Calculated properties

Within WC, hcp Ti (+1.6% biaxial strain in (0001), no Poisson relaxation) (remark: without LO-TO splitting) is found to have a highest optical phonon frequency at Γ of 196 cm-1.
InAlSb2 (R3m) (-3% uniaxial strain along [0001]) was studied in PBE (remark: without LO-TO splitting), where its highest optical phonon frequency at Γ equals 308 cm-1.
In the lab, V2O5 (layered V2O5 (PDF 41-1426), Pmmn) shows a highest zone-centre phonon of 996 cm⁻¹ (powder, operando Raman spectroscopy). V₂O₅ (No. 57) was studied in r²SCAN+rVV10 (remark: without LO-TO splitting), where its highest optical phonon frequency at Γ equals 967 cm-1.
Within LDA, B2 CoAl (No. 221) (under 3 GPa pressure) (remark: without LO-TO splitting) is found to have a highest optical phonon frequency at Γ of 356 cm-1.
Ni3Si (Pm-3m) (+1.6% uniaxial strain along [111]) was studied in r2SCAN (remark: without LO-TO splitting), where its highest optical phonon frequency at Γ equals 337 cm-1.
In the lab, HgS (P3121) shows a highest zone-centre phonon of 342 cm⁻¹ (Raman and infrared spectroscopy). wurtzite HgS (No. 186) was studied in PBEsol (remark: without LO-TO splitting), where its highest optical phonon frequency at Γ equals 284 cm-1.
In the lab, KMgF3 (Pm-3m) shows a highest zone-centre phonon of 498 cm⁻¹ (cubic perovskite, highest of three infrared-active f1u modes, infrared absorption). Within MACE-MPA-0+D3(BJ) (machine-learned potential), perovskite KMgF3 (Pm-3m) (remark: without LO-TO splitting) is found to have a highest optical phonon frequency at Γ of 464 cm-1.
Rb₃Au₃P₂ (No. 166) was studied in r²SCAN+rVV10 (remark: without LO-TO splitting), where its highest optical phonon frequency at Γ equals 336 cm-1.
WMoNSi (No. 25) was studied in PBEsol (remark: without LO-TO splitting), where its highest optical phonon frequency at Γ equals 536 cm-1.
Within r2SCAN, Ga₂CS (No. 194) (remark: without LO-TO splitting) is found to have a highest optical phonon frequency at Γ of 500 cm-1.
Within PBEsol, WMoC (P3m1) (on the lattice of HfMoC) (remark: without LO-TO splitting) is found to have a highest optical phonon frequency at Γ of 556 cm-1.
Within r2SCAN, AlB2-type VB₂ (remark: without LO-TO splitting) is found to have a highest optical phonon frequency at Γ of 937 cm-1.
Sc(ClO2)3 (R32) was studied in r2SCAN (remark: without LO-TO splitting), where its highest optical phonon frequency at Γ equals 869 cm-1.
Within PBEsol, A15 V₃Co (remark: without LO-TO splitting) is found to have a highest optical phonon frequency at Γ of 388 cm-1.
In experiments on InN (F-43m), the highest zone-centre phonon is 457 cm⁻¹ (film, Raman scattering). zinc-blende InN (-1% [111] uniaxial strain) was studied in LDA (remark: without LO-TO splitting), where its highest optical phonon frequency at Γ equals 473 cm-1.
PdNiGeSi (No. 31) was studied in PBE (remark: without LO-TO splitting), where its highest optical phonon frequency at Γ equals 327 cm-1.
L12 PtCu₃ was studied in SevenNet-l3i5 (machine-learned potential) (remark: without LO-TO splitting), where its highest optical phonon frequency at Γ equals 225 cm-1.
Within PBEsol, L12 ScAl₃ (remark: without LO-TO splitting) is found to have a highest optical phonon frequency at Γ of 338 cm-1.
Within PBEsol, GaAlN₂ (No. 156) (+3% isotropic strain within the (0001) plane) (remark: without LO-TO splitting) is found to have a highest optical phonon frequency at Γ of 677 cm-1.
TaNbMo₂ (No. 225) was studied in PBEsol (remark: without LO-TO splitting), where its highest optical phonon frequency at Γ equals 249 cm-1.
Experiment gives unstrained GaAs (F-43m) a highest zone-centre phonon of 267.5 cm⁻¹ (zone-centre TO phonon). zinc-blende GaAs (No. 216) (+3% [001] uniaxial strain) was studied in PBEsol (remark: without LO-TO splitting), where its highest optical phonon frequency at Γ equals 264 cm-1.
Within PBE, cubic HgF₂ (remark: without LO-TO splitting) is found to have a highest optical phonon frequency at Γ of 225 cm-1.
LaScInN₃ (No. 107) was studied in PET-MAD-S 1.6 (machine-learned potential) (remark: without LO-TO splitting), where its highest optical phonon frequency at Γ equals 569 cm-1.
nickeline (NiAs) (No. 194) was studied in PET-MAD-S 1.6 (machine-learned potential) (remark: without LO-TO splitting), where its highest optical phonon frequency at Γ equals 295 cm-1.